Calculated properties

Compound & Symmetry & Case & Functional & Remark & Calculated band gap [eV] & measured \\
\hline
NaCd2InS4 & #8 & - & HSE12 & - & 2.60 & - \\
Cd2P3Cl & #15 & - & DFT (r2SCAN) & - & 1.48 & band gap = 1.87 eV (powder) \\
Mg2SnBr6 & #162 & - & hybrid DFT (HSE06) & - & 3.61 & - \\
KInS & #11 & - & PBEsol+D3(BJ) & doubtful: it relaxed to a cell whose proportions differ from the given one's by over 8% & 0.81 & - \\
InBr & #63 & - & HSEsol & - & 0.97 & band gap = 2.13 eV (an indirect exciton gap, at 2 K, by wavelength-modulated absorption, on a single crystal) \\
Rb2TiSi6O15 & #9 & - & hybrid DFT (HSE06) & - & 5.55 & - \\
AgCu2SbSe4 & I-42m & - & hybrid DFT (HSE06) & - & 0.28 & - \\
Pb3Sn3Se2Te4 & #12 & -1.5% biaxial strain parallel to (010) & mBJ & - & 0.41 & - \\
InBiO4 & Cmcm & - & r2SCAN+rVV10 & - & 0.44 & - \\
C3H5I5NNb & Pna21 & - & HISS & - & 1.87 & - \\
Mg2ZrTaN4 & Imma & Imma order with 46% unlike pairs & MGGAC & - & 0.00 & - \\
CaMnCl6 & #5 & - & r2SCAN+U+rVV10 & - & 1.11 & - \\
SnTcBr6 & C2/m & - & hybrid DFT (HSE06) & - & 1.32 & - \\
K2MnCrCl6 & #87 & - & r2SCAN+U+rVV10 & - & 1.53 & - \\
Pt2SnSi2 & #194 & - & r2SCAN+SOC & - & 0.00 & - \\
CaAlB3O7 & Cmme & - & DD-r2SCANH & - & 9.08 & - \\